{"formula": "Pb2HgO2I2", "sg": "#12", "xc": "r²SCAN+rVV10", "lowest optical vibration at Γ [cm⁻¹]": 45, "highest vibration at Γ, with the longitudinal shift [cm⁻¹]": 541, "least principal static permittivity": 13.79}
{"formula": "Ra2SrHf3O9", "sg": "#69", "xc": "r²SCAN", "static permittivity": 42}
{"formula": "B2 MgAu", "sg": "Pm-3m", "xc": "EAM (force field)", "elastic constant C11 [GPa]": 86.19, "elastic constant C12 [GPa]": 103.2, "elastic constant C44 [GPa]": 65.94}
{"formula": "In2Si2O7 (indium pyrosilicate)", "sg": "#12", "xc": "PBEsol", "shear modulus (Hill average) [GPa]": 63.27, "Young's modulus (Hill average) [GPa]": 167.9, "highest zone-centre vibration of the computed cell [cm⁻¹]": 1131, "Poisson's ratio (Hill average)": 0.327, "longitudinal speed of sound in a polycrystal [km/s]": 7.026, "transverse speed of sound in a polycrystal [km/s]": 3.564}
{"formula": "Cs2NiAs2", "sg": "#51", "xc": "r²SCAN", "net moment [μB per atom]": 0.0}
{"formula": "hcp metallic silver", "sg": "#194", "case": "+1% biaxial strain in the (0001) plane", "observed": "unstrained Ag (P63/mmc): volume 17.81 Å³/atom (diffraction)", "xc": "EAM (force field)", "volume [Å³ per atom]": 17}
{"formula": "InTeI", "sg": "#156", "xc": "r²SCAN+rVV10", "density-of-states mass of the electrons [mₑ]": 0.18, "electron mass in the lightest direction [mₑ]": 0.16, "electron mass in the heaviest direction [mₑ]": 0.25, "electrons' distance to the next band at their edge [eV]": 3.08, "density-of-states mass of the holes [mₑ]": 2.93, "hole mass in the lightest direction [mₑ]": 1.59}
{"formula": "fluorite-type strontium dichloride", "observed": "thermal conductivity 2.3 W/(m K) (300 K)", "xc": "PBEsol", "lowest optical phonon at the zone centre (negative if imaginary) [cm⁻¹]": 142.1, "mean lattice thermal conductivity at 300 K [W/(m K)]": 2.825, "mean lattice thermal conductivity at 300 K with a single isotope of each element [W/(m K)]": 2.847}
{"formula": "NaLiS", "sg": "#62", "xc": "r²SCAN+rVV10", "density [g/cm³]": 2.04, "energy above competing phases [meV/atom]": -9, "cohesive energy [eV/atom]": 3.35}
{"formula": "SrPt2B2C", "sg": "#139", "xc": "linear response in PBEsol", "electron-phonon coupling λ": 0.22}
{"formula": "ScSi3", "sg": "#221", "xc": "PBE", "density [g/cm³]": 3.43, "energy above competing phases [meV/atom]": 215, "cohesive energy [eV/atom]": 4.65, "states at Fermi level [per eV per atom]": 0.57}
{"formula": "Ho6OsAu2", "sg": "P-62m", "xc": "r²SCAN", "energy of formation [eV per atom]": -0.6}
{"formula": "CuBS2", "sg": "#33", "xc": "r²SCAN", "volume [Å³ per atom]": 14}
{"formula": "NaNi2InF8", "sg": "#12", "xc": "r²SCAN+U", "energy of formation [eV per atom]": -2.5}
{"formula": "NiAs-type SnCu", "sg": "#194", "case": "at 2 GPa", "xc": "vdW-DF-cx", "lowest optical phonon at the zone centre (negative if imaginary) [cm⁻¹]": 117.8}
{"formula": "Mg2TiSn3O10", "sg": "Cm", "xc": "PBE", "remark": "doubtful", "hole mass (harmonic mean over directions) [m_e]": 2.742}
{"formula": "ScCdGe", "sg": "#186", "xc": "LDA", "calculated band gap [eV]": 0.0}
{"formula": "MgTa2O6", "sg": "P42/mnm", "case": "(001) surface, 9.2 Å film", "observed": "bulk MgTa2O6 (P42/mnm): band gap 4.28 eV (absorption edge in optical transmission)", "xc": "PBE0@PBE", "calculated band gap [eV]": 5.3}
{"formula": "NbTe4I", "sg": "C2/m", "xc": "r²SCAN+D4", "mean electron mass [electron masses]": 1.04}
{"formula": "Li2CuTaS4", "sg": "#111", "xc": "r²SCAN", "density [g/cm³]": 3.18, "energy above competing phases [meV/atom]": 34, "cohesive energy [eV/atom]": 4.48}
{"formula": "NaAlTe2", "sg": "P-4m2", "xc": "r²SCAN+rVV10", "density [g/cm³]": 3.76, "cohesive energy [eV/atom]": 3.21}
{"formula": "Sr2MnFeO5", "sg": "#123", "xc": "r²SCAN", "remark": "the magnetic order is undecided", "net moment [μB per atom]": 0.0}
{"formula": "PtZnSn", "sg": "#216", "case": "wavelength: 633, thickness: 10", "xc": "r²SCAN, for the best-conducting or the mean polarisation", "energy of the lowest plasmon for the best-conducting or the mean polarisation [eV]": 14.75}
{"formula": "MnAg4", "sg": "#164", "case": "transition: Néel", "xc": "PBE force theorem", "Curie-Weiss temperature by the force theorem [K]": -72}